DFT results

rhombohedral TlIO$_3$ in R3m by r2SCAN+rVV10 -> min ω$_{opt}$(Γ) 48 cm^-1, maximum zone-center phonon frequency with LO-TO splitting 782 cm^-1
antiperovskite AlSc$_3$N by r2SCAN -> phonon-limited resistivity at 300 K along the most conductive direction (r2SCAN) 22.66 μΩ-cm, resistivity anisotropy ρ$_{max}$/ρ$_{min}$ (r2SCAN) 1, ρ$_{ph}$(77 K) from Ziman's formula with r2SCAN 1.74 μΩ-cm, phonon-limited (1/ρ)(dρ/dT) at T = 300 K from r2SCAN 0.42 % per K, Drude relaxation time at 300 K (r2SCAN) 22.5 fs, r2SCAN plasma frequency 3.10 eV
orthorhombic Ga$_5$Ca$_3$ in Cmcm by r2SCAN -> density 4.40 g/cm3, energy above the lowest-energy combination of other phases -4 meV atom⁻¹, cohesive energy of the solid 3.14 eV per atom, density of states at the Fermi level 0.24 per eV per atom
Zr2Ag in I4/mmm by r2SCAN -> bulk resistivity × MFP, c direction 15.55 10⁻¹⁶ Ω m²
orthorhombic RuP$_2$ in Pnnm by PET-MAD, harmonic (on a structure that the potential relaxed and DFT didn't) -> minimum optical mode frequency at Γ from a machine-learning force field (MLFF, imaginary modes negative) 168 cm^-1, MLIP highest zone-center phonon frequency without the non-analytical correction 462 cm^-1, lowest vibrational wavenumber among modes that double the unit cell (machine-learned force field, negative when imaginary) 108 cm^-1, most negative phonon frequency (MLIP, 0 if no imaginary modes) 0 cm^-1, MLIP maximum phonon frequency 462 cm^-1, average phonon frequency from a machine-learning interatomic potential 268 cm^-1
beta-Sn$_5$Ti$_6$ by r2SCAN -> ΔE$_f$ -0.40 eV per atom
rhombohedral RhTe$_6$Br$_3$ in R$\bar{3}$c, nonmagnetic calculation by PBE -> density 5.92 g/cm3, cohesive energy of the solid 2.71 eV per atom
rhombohedral KOCN in R3m by r2SCAN -> density 1.70 g/cm3, cohesive energy of the solid 5.10 eV per atom
monoclinic GdCs$_3$Cl$_6$ in P2$_1$/c by PBE -> max. atomic moment 6.89 μ_B, saturation magnetization 0.20 T, ferromagnetic stabilization energy relative to the lowest competing magnetic order 0.0 meV per magnetic atom
Rb2AgO2 in Immm by r2SCAN (remark: the crystal is unstable) -> decomposition energy per O$_2$ released 0.14 eV per molecule
Ba2Ge2TeO9 in I222 by r2SCAN -> volume 14.3 Å3/atom
Si: silicon with 1 B and 1 Sn added, and 3 Si removed, in charge state −1, structure bf854e by PBEsol -> energy difference ΔE with respect to the starting configuration -0.30 eV
Rb3Lu2(AsO4)3 in P-1 by r2SCAN -> density 5.55 g/cm3, energy above the lowest-energy combination of other phases 30 meV atom⁻¹, cohesive energy of the solid 4.97 eV per atom
trigonal NbTa$_2$S$_6$ in P3m1 by r2SCAN+rVV10 -> density 6.08 g/cm3, cohesive energy of the solid 5.87 eV per atom
fcc Pt, uniaxial [110] strain of +3% by r2SCAN -> volume 15.4 Å3/atom [measured: unstrained Pt (Fm-3m): volume = 15.08 Å³/atom (diffraction)]
orthorhombic Bi$_4$Mn$_2$MgCa in Pmm2, P = 4 GPa by PBEsol -> maximum site-projected spin moment 3.341 μ_B
CsNaLi3Cl5 in Pm, no. 6 by PBEsol -> volume 23.7 Å3/atom
orthorhombic OsYH$_3$ in Cmcm by PBEsol -> ΔE$_f$ -0.46 eV per atom
orthorhombic Pb$_4$Mo$_3$Y$_2$ in Immm by r2SCAN -> volume 24.4 Å3/atom
monoclinic TlGeClF$_2$ in P2$_1$/m by r2SCAN+rVV10 -> density 5.35 g/cm3, energy above the lowest-energy combination of other phases 48 meV atom⁻¹, cohesive energy of the solid 3.70 eV per atom
cubic GaPtLi$_2$ in F$\bar{4}$3m by r2SCAN -> flat-surface solar absorptance 21 %, localised surface plasmon Q factor (−ε$_1$/ε$_2$) for 633 nm light 2.72, reflectivity R(λ = 633 nm) 85 %, light transmittance τ$_v$ of a layer of thickness 10 nm under daylight illumination 45 %, polarised reflectance contrast ΔR at 633 nm 0 points, average interband ε$_2$ from 800 to 2500 nm 24.1
NbNiB2 in Pnma by r2SCAN -> density 7.52 g/cm3, energy above the lowest-energy combination of other phases -45 meV atom⁻¹, density of states at the Fermi level 0.23 per eV per atom
rhombohedral AlLi$_2$RbF$_6$ in R$\bar{3}$c by r2SCAN -> density 2.89 g/cm3, cohesive energy of the solid 4.74 eV per atom
NaCl-type ZrAs by r2SCAN -> magnetic moment 0.00 μB per atom